DFT results

- ZrTiAg2Cu2In2 in #115, constrained to the ZrTiPd2Cu2In2 lattice: PBEsol+DMFT electronic heat capacity coefficient γ 9.912 mJ/(mol K²)
- PdNiO2 in #166: PBEsol+DMFT electronic heat capacity coefficient γ 27.160 mJ/(mol K²)
- rutile-type ruthenium dioxide (RuO2): PBEsol+DMFT electronic heat capacity coefficient γ 14.409 mJ/(mol K²); vs experiment: Sommerfeld coefficient 5.13 mJ/(mol K²) (from 1.1 to 10 K, from the heat capacity, on a single crystal)
- Ta2Nb4Al7 in #166: PBEsol+DMFT electronic heat capacity coefficient γ 23.23 mJ/(mol K²)
- PdMn2B in Cmcm: PBEsol+DMFT (remark: not the ground state) electronic heat capacity coefficient γ 41.56 mJ/(mol K²)
- TiNb3Co8Al4 in #221: PBEsol+DMFT electronic heat capacity coefficient γ 100.14 mJ/(mol K²)
- LuTi2Mn3 in P4/mmm: PBEsol+DMFT electronic heat capacity coefficient γ 47.022 mJ/(mol K²)
- V5RhPt4 in P4/mmm, (110) surface, 3.8 Å film: PBEsol+DMFT electronic heat capacity coefficient γ 51.72 mJ/(mol K²)
- LaNb2O6 in #12: PBEsol+DMFT electronic heat capacity coefficient γ 1.989 mJ/(mol K²)
- γ''-NbNi3: PBEsol+DMFT electronic heat capacity coefficient γ 4.564 mJ/(mol K²)
- ErCoC in #131, -0.8% strain applied along the [100] axis: PBEsol+DMFT electronic heat capacity coefficient γ 16.368 mJ/(mol K²)
- CoMn in #156, +1.2% (10-10) biaxial strain: PBEsol+DMFT electronic heat capacity coefficient γ 13.890 mJ/(mol K²)
- Pd2AuSn4 (10-11) surface in #166, d_slab = 11.2 Å: PBEsol+DMFT electronic heat capacity coefficient γ 4.998 mJ/(mol K²)
- TiVS4 in P-3m1: PBEsol+DMFT electronic heat capacity coefficient γ 18.840 mJ/(mol K²)
- La2NiZnB in #123: PBEsol+DMFT electronic heat capacity coefficient γ 10.880 mJ/(mol K²)
- Ta3MoGa2C2 in #156: PBEsol+DMFT electronic heat capacity coefficient γ 8.432 mJ/(mol K²)